{"compound": "RuNiAl2", "space_group": "No. 225", "method": "PET-OMAD-S (machine-learned potential)", "vL (polycrystal) [km s⁻¹]": 6.516, "polycrystalline transverse sound velocity [km s⁻¹]": 3.551, "Debye temperature ΘD from the average sound velocity [K]": 509.4}
{"compound": "α-CsCl", "space_group": "No. 221", "system": "under an applied pressure of 3 GPa", "measured": "CsCl (CsCl structure, Pm-3m) at ambient pressure: longitudinal speed of sound 2.839 km/s (polycrystal, derived from elastic constants and density, VRH average), Debye temperature 168 K (from elastic constants, near 0 K); CsCl (CsCl type, Pm-3m) at ambient pressure: transverse speed of sound 1.586 km/s (298 K, Hill average from single-crystal constants, ultrasonic pulse)", "method": "PET-OMAD-S (machine-learned potential)", "vL (polycrystal) [km s⁻¹]": 3.457, "polycrystalline transverse sound velocity [km s⁻¹]": 1.930, "Debye temperature ΘD from the average sound velocity [K]": 206.5}
{"compound": "BaSr2Al3Ge3H3", "space_group": "No. 146", "method": "GGA-PBEsol", "vL (polycrystal) [km s⁻¹]": 4.936, "polycrystalline transverse sound velocity [km s⁻¹]": 3.064, "Debye temperature ΘD from the average sound velocity [K]": 374.2}
{"compound": "zinc-blende BeTe", "method": "PET-OMAD-S (machine-learned potential)", "vL (polycrystal) [km s⁻¹]": 4.624, "polycrystalline transverse sound velocity [km s⁻¹]": 2.740, "Debye temperature ΘD from the average sound velocity [K]": 321.9}
{"compound": "CsCl-type PdBe", "method": "PET-OMAD-S (machine-learned potential)", "vL (polycrystal) [km s⁻¹]": 5.486, "polycrystalline transverse sound velocity [km s⁻¹]": 2.760, "Debye temperature ΘD from the average sound velocity [K]": 414.9}
{"compound": "galena (PbS)", "space_group": "Fm-3m", "system": "at 3 GPa", "measured": "PbS (Fm-3m) at ambient pressure: longitudinal speed of sound 3.75 km/s (298 K), transverse speed of sound 2.05 km/s (from the shear modulus and density); PbS (rock salt, Fm-3m) at ambient pressure: Debye temperature 229 K (300 K)", "method": "DFT-LDA", "vL (polycrystal) [km s⁻¹]": 3.920, "polycrystalline transverse sound velocity [km s⁻¹]": 2.117, "Debye temperature ΘD from the average sound velocity [K]": 244.5}
{"compound": "cubic BaF2", "space_group": "Fm-3m", "system": "at 8 GPa", "measured": "BaF2 (cubic, Fm-3m) at ambient pressure: Debye temperature 283 K; BaF2 (fluorite, Fm-3m) at ambient pressure: longitudinal speed of sound 4.342 km/s (298 K, Hill average, pulse superposition), transverse speed of sound 2.284 km/s (298 K, Hill average, pulse superposition)", "method": "PET-OMAD-S (machine-learned potential)", "vL (polycrystal) [km s⁻¹]": 4.693, "polycrystalline transverse sound velocity [km s⁻¹]": 1.845, "Debye temperature ΘD from the average sound velocity [K]": 239.6}
{"compound": "In3GaP4", "space_group": "No. 215", "method": "PET-OMAD-S (machine-learned potential)", "vL (polycrystal) [km s⁻¹]": 4.868, "polycrystalline transverse sound velocity [km s⁻¹]": 2.635, "Debye temperature ΘD from the average sound velocity [K]": 303.4}
{"compound": "TaTiAl6", "space_group": "Cmmm", "method": "GGA-PBEsol", "vL (polycrystal) [km s⁻¹]": 7.097, "polycrystalline transverse sound velocity [km s⁻¹]": 4.434, "Debye temperature ΘD from the average sound velocity [K]": 582.1}
{"compound": "Rb4IBr3", "space_group": "Pm-3m", "method": "optB88-vdW", "vL (polycrystal) [km s⁻¹]": 2.640, "polycrystalline transverse sound velocity [km s⁻¹]": 1.444, "Debye temperature ΘD from the average sound velocity [K]": 136.6}
{"compound": "K2Te", "space_group": "No. 225", "method": "GGA-PBEsol", "vL (polycrystal) [km s⁻¹]": 3.033, "polycrystalline transverse sound velocity [km s⁻¹]": 1.650, "Debye temperature ΘD from the average sound velocity [K]": 154.9}
{"compound": "SiGe3O8", "space_group": "No. 71", "method": "GGA-PBEsol", "vL (polycrystal) [km s⁻¹]": 8.732, "polycrystalline transverse sound velocity [km s⁻¹]": 5.034, "Debye temperature ΘD from the average sound velocity [K]": 799.0}
{"compound": "NbMo2B6", "space_group": "No. 166", "method": "GGA-PBE", "vL (polycrystal) [km s⁻¹]": 8.450, "polycrystalline transverse sound velocity [km s⁻¹]": 4.812, "Debye temperature ΘD from the average sound velocity [K]": 766.4}
{"compound": "zinc-blende SiC", "system": "biaxially strained by -1.2% in the (001) plane", "measured": "unstrained SiC (3C, F-43m): Debye temperature 1200 K (quoted as acoustic-phonon Debye temperature, approximate); unstrained SiC (cubic, F-43m): longitudinal speed of sound 11.2 km/s; unstrained SiC (phase not stated): transverse speed of sound 7700 m/s (ceramic, hot-pressed)", "method": "GGA-PBEsol", "vL (polycrystal) [km s⁻¹]": 12.22, "polycrystalline transverse sound velocity [km s⁻¹]": 7.614, "Debye temperature ΘD from the average sound velocity [K]": 1153}
{"compound": "Ta3Mo", "space_group": "Fm-3m", "method": "GGA-PBEsol", "vL (polycrystal) [km s⁻¹]": 4.517, "polycrystalline transverse sound velocity [km s⁻¹]": 2.111, "Debye temperature ΘD from the average sound velocity [K]": 275.4}
{"compound": "sphalerite ZnSe", "system": "biaxially strained by +1% in the (110) plane", "measured": "unstrained ZnSe (F-43m): longitudinal speed of sound 4.58 km/s, transverse speed of sound 2.46 km/s, Debye temperature 271 K", "method": "GGA-PBEsol", "vL (polycrystal) [km s⁻¹]": 4.349, "polycrystalline transverse sound velocity [km s⁻¹]": 2.324, "Debye temperature ΘD from the average sound velocity [K]": 273.4}